First-principles data

Calculations on Sb2F13 [P-1] with r2SCAN+rVV10 yield a normalized volume derivative of the magnetic moment, (V/M)(dM/dV) of 0.04 and a bulk modulus (K) of 13.8 GPa.
Calculations on Ba2LaZn [P4mm] with r²SCAN yield a normalized volume derivative of the magnetic moment, (V/M)(dM/dV) of 0.36 and a bulk modulus (K) of 17.4 GPa.
With r²SCAN, we obtain for CoNi2Zn3 [Cmmm] a normalized volume derivative of the magnetic moment, (V/M)(dM/dV) of 0.91 and a bulk modulus (K) of 156 GPa.
With r²SCAN, we obtain for Mn3Fe2 [P4132, no. 213] a normalized volume derivative of the magnetic moment, (V/M)(dM/dV) of 1.03 and a bulk modulus (K) of 85.4 GPa.
With r2SCAN+rVV10, we obtain for Ba3MgO [Pm-3m, no. 221] a normalized volume derivative of the magnetic moment, (V/M)(dM/dV) of 0.58.
Calculations on Nb5CrRu4 [P4/mmm] with r²SCAN yield a normalized volume derivative of the magnetic moment, (V/M)(dM/dV) of -3.82 and a bulk modulus (K) of 233 GPa.
Calculations on TiFe4In [F-43m, no. 216] with r²SCAN yield a normalized volume derivative of the magnetic moment, (V/M)(dM/dV) of 1.17 and a bulk modulus (K) of 124 GPa.
Calculations on V11Fe [Immm] with r²SCAN yield a normalized volume derivative of the magnetic moment, (V/M)(dM/dV) of 12.1 and a bulk modulus (K) of 144 GPa.
With r²SCAN, we obtain for Ni5Cu4 [I4/mmm, no. 139] a normalized volume derivative of the magnetic moment, (V/M)(dM/dV) of 1.11 and a bulk modulus (K) of 195 GPa.
Calculations on ScMnRhPt [F-43m, no. 216] with r²SCAN yield a normalized volume derivative of the magnetic moment, (V/M)(dM/dV) of 0.45 and a bulk modulus (K) of 160 GPa.
With r²SCAN, we obtain for SrMgPdGa [R3m, no. 160] a normalized volume derivative of the magnetic moment, (V/M)(dM/dV) of 1.56 and a bulk modulus (K) of 44.0 GPa.
Calculations on La8CoPd2 [C2/m, no. 12] with r²SCAN yield a normalized volume derivative of the magnetic moment, (V/M)(dM/dV) of 1.62 and a bulk modulus (K) of 29.4 GPa.
With r²SCAN, we obtain for Hf4Fe4Si7 [I4/mmm, no. 139] a normalized volume derivative of the magnetic moment, (V/M)(dM/dV) of 2.82 and a bulk modulus (K) of 169 GPa.
Calculations on ZrTi4N2 [R-3m, no. 166] with r²SCAN yield a normalized volume derivative of the magnetic moment, (V/M)(dM/dV) of 1.93 and a bulk modulus (K) of 151 GPa.
Calculations on BaSrCa2Au [P4/mmm] with r²SCAN yield a normalized volume derivative of the magnetic moment, (V/M)(dM/dV) of 0.14 and a bulk modulus (K) of 21.5 GPa.
Calculations on Ti5Co4Ag [P4/mmm, no. 123] with r²SCAN yield a normalized volume derivative of the magnetic moment, (V/M)(dM/dV) of 1.61 and a bulk modulus (K) of 146 GPa.
With r2SCAN+rVV10, we obtain for pentascandium octachloride [C2/m, no. 12] a normalized volume derivative of the magnetic moment, (V/M)(dM/dV) of 1.09 and a bulk modulus (K) of 26.7 GPa.
With r²SCAN, we obtain for Ti2Ga5 [P4/mbm] a normalized volume derivative of the magnetic moment, (V/M)(dM/dV) of 2.52 and a bulk modulus (K) of 103 GPa.
With r²SCAN, we obtain for La6RhAl2 [P-62m, no. 189] a normalized volume derivative of the magnetic moment, (V/M)(dM/dV) of 5.49 and a bulk modulus (K) of 35.7 GPa.
With r2SCAN+rVV10, we obtain for CoSc6Te5 [C2/m, no. 12] a normalized volume derivative of the magnetic moment, (V/M)(dM/dV) of 1.21 and a bulk modulus (K) of 60.5 GPa.
Calculations on rock-salt manganese mononitride with r²SCAN yield a normalized volume derivative of the magnetic moment, (V/M)(dM/dV) of 0.71 and a bulk modulus (K) of 201 GPa. In experiments on MnN (I4/mmm), the bulk modulus is 173 GPa (powder, X-ray diffraction in a diamond anvil cell).
With r²SCAN, we obtain for V2NiRu [P4/mmm] a normalized volume derivative of the magnetic moment, (V/M)(dM/dV) of 9.70 and a bulk modulus (K) of 215 GPa.
With r²SCAN, we obtain for Co7Ge [Pmm2, no. 25] a normalized volume derivative of the magnetic moment, (V/M)(dM/dV) of 0.68 and a bulk modulus (K) of 204 GPa.
With r²SCAN, we obtain for La2MnPd3As4 [P-4m2, no. 115] a normalized volume derivative of the magnetic moment, (V/M)(dM/dV) of 0.47.
Calculations on Sc6CoP2 [P-62m, no. 189] with r²SCAN yield a normalized volume derivative of the magnetic moment, (V/M)(dM/dV) of 0.59 and a bulk modulus (K) of 90.4 GPa.
With r²SCAN, we obtain for NaVSe2 [R-3m] a normalized volume derivative of the magnetic moment, (V/M)(dM/dV) of 0.15 and a bulk modulus (K) of 51.3 GPa.
With r²SCAN, we obtain for Fe2MnAl [P4/mmm] a normalized volume derivative of the magnetic moment, (V/M)(dM/dV) of 0.54 and a bulk modulus (K) of 151 GPa.
With r²SCAN, we obtain for Co2Pt [Cmcm, no. 63] a normalized volume derivative of the magnetic moment, (V/M)(dM/dV) of 0.46 and a bulk modulus (K) of 230 GPa.
Calculations on Sc2CoSn2 [I41/amd, no. 141] with r²SCAN yield a normalized volume derivative of the magnetic moment, (V/M)(dM/dV) of 1.75 and a bulk modulus (K) of 88.1 GPa.
Calculations on GdFe4P12 [Im-3] with r²SCAN yield a normalized volume derivative of the magnetic moment, (V/M)(dM/dV) of 0.73 and a bulk modulus (K) of 163 GPa.
Calculations on Mg6Ni5Rh [Cmmm, no. 65] with r²SCAN yield a normalized volume derivative of the magnetic moment, (V/M)(dM/dV) of 10.6 and a bulk modulus (K) of 102 GPa.
With r²SCAN, we obtain for IrPd8 [I4/mmm, no. 139] a normalized volume derivative of the magnetic moment, (V/M)(dM/dV) of 1.70 and a bulk modulus (K) of 193 GPa.